First-principles data

* hexagonal GaBP$_2$ (space group P-6m2, No. 187): rVV10 V/N 21 Å3/atom
* rock-salt LaSe (space group Fm-3m): DFT-r2SCAN compression modulus 73 GPa [lab value: bulk modulus = 74 GPa (powder, synchrotron X-ray diffraction in a diamond anvil cell)]
* hexagonal protactinium carbide (PaC) (space group P6$_3$/mmc, No. 194), (0001) surface: r²SCAN+rVV10 surface energy γ 1.1 J/m^2
* L12 TaRh3 (space group Pm-3m): DFT-PBEsol C44 210.0 GPa, polycrystalline Poisson's ratio ν (Hill average) 0.256, longitudinal sound velocity v$_l$ (polycrystalline) 6.051 km/s, isotropic aggregate V$_S$ 3.466 km/s, elastic-constant Debye temperature T$_D$ 473.1 K
* tetragonal ZrTi$_2$Hg intermetallic (space group P4$_2$/mmc, No. 131): DFT-PBEsol net magnetization 0.0 μB per atom
* indium gallium selenide (InGaSe$_2$), 2D sheet, two layers, turned 180°, Se over a hollow: DFT-HSE06 (remark: doubtful: it includes the strain energy of another functional's geometry) adhesion energy between the two layers -0.055 J/m^2
* CsCl-type TaMo(110) slab, 13.6 Å film: DFT-PBE average DOS within approximately ±0.2 eV of the Fermi level 0.775 states/eV per atom
* cubic Al$_4$SbAs$_3$ (space group P-43m, No. 215): DFT-PBEsol (remark: doubtful) mean clamped-ion dielectric constant 10.68, n$_{avg}$ (long-wavelength limit, mean over directions) 3.269
* tetragonal ruthenium phosphide (Ru$_3$P) (space group I-4, No. 82): DFT-r2SCAN V/N 13 Å3/atom
* tetragonal strontium gallium tantalum oxide (Sr$_2$GaTaO$_6$) (space group I4/m, No. 87): DFT-r2SCAN calculated density 7.07 g/cc, signed distance to the hull of all other phases (positive above) -35 meV atom⁻¹, cohesive energy per atom 6.19 eV atom⁻¹
* cubic CsTi$_2$O$_3$F$_3$ (space group F-43m, No. 216): DFT-HSE06 E$_f$ -3.3 eV atom⁻¹
* RbLi3F4 (space group I-42m): r²SCANh V/N 13 Å3/atom
* hexagonal CoO(OH) (space group P6$_3$mc, No. 186): r²SCAN+rVV10 net magnetization 0.0 μB per atom
* orthorhombic lithium vanadium oxide (Li$_3$VO$_4$) (space group Pmn2$_1$, No. 31): r²SCAN, of the electrons alone, at long wavelengths index of refraction 1.750, linear birefringence 0.049
* TiHfCN (space group P3m1): DFT-PBEsol E$_f$ -1.2 eV atom⁻¹
* tetragonal NbRh intermetallic (space group P4/mmm, No. 123): DFT-r2SCAN resistivity–mean free path product in the basal plane 5.839 10⁻¹⁶ Ω m², ρ$_0$ × λ (∥ c) 5.687 10⁻¹⁶ Ω m²
* MoSi2-type OsAl$_2$, -0.5% biaxial strain in the (110) plane: GW (G0W0 from PBEsol) computed bandgap 0.9 eV
* Ga-I, at 5 GPa: MACE-MPA-0 (machine-learned potential) wavenumber of the lowest-lying optical phonon at the Brillouin zone centre (negative if imaginary) 75.71 cm-1
* Cs2V5O13 (space group C2): r²SCAN+U computed bandgap 0.9 eV
* CaYPd4Au2 (space group I4/mmm), wavelength: 633, thickness: 10: DFT-PBEsol lowest of the three principal plasma energies 4.22 eV, optical reflectivity at a wavelength of 633 nm 57 %, plasmonic FOM (−Re ε/Im ε) at 633 nm 0.00, lightness L* 79, CIELAB a* 3, CIE b* 0.00
* α-GeTe: DFT-PBEsol C13 25.97 GPa, C33 56.84 GPa, C44 41.55 GPa, polycrystalline Poisson's ratio ν (Hill average) 0.198, longitudinal sound velocity v$_l$ (polycrystalline) 3.741 km/s, isotropic aggregate V$_S$ 2.296 km/s [lab value: Poisson's ratio = 0.25 (rhombohedral, ceramic, 300 K, derived from ultrasonic sound velocities), longitudinal speed of sound = 3.3 km/s (polycrystal, resonant ultrasound spectroscopy), transverse speed of sound = 1.74 km/s (polycrystal, 300 K, resonant ultrasound)]
* monoclinic FeAsSe (space group P2$_1$/c, No. 14), temperature: 300: Boltzmann equation in PET-MAD, on a structure that the potential relaxed and DFT didn't κ$_C$/(κ$_P$ + κ$_C$) at 300 K (phonon BTE, ML potential) 1 %, MLIP-BTE ratio of four-phonon to total scattering for heat-conducting modes at T = 300 K 3 %, Λ$_{50}$ at 300 K (phonon BTE, MLIP) 63.9 nm
* trigonal TlAs$_2$O$_6$ (space group P-31m, No. 162): DFT-r2SCAN calculated density 6.75 g/cc, signed distance to the hull of all other phases (positive above) 56 meV atom⁻¹, cohesive energy per atom 3.94 eV atom⁻¹, N(E$_F$) 0.23 per eV per atom
* hexagonal vanadium oxide (VO) (space group P-6m2, No. 187): r²SCAN+U net magnetization 0.0 μB per atom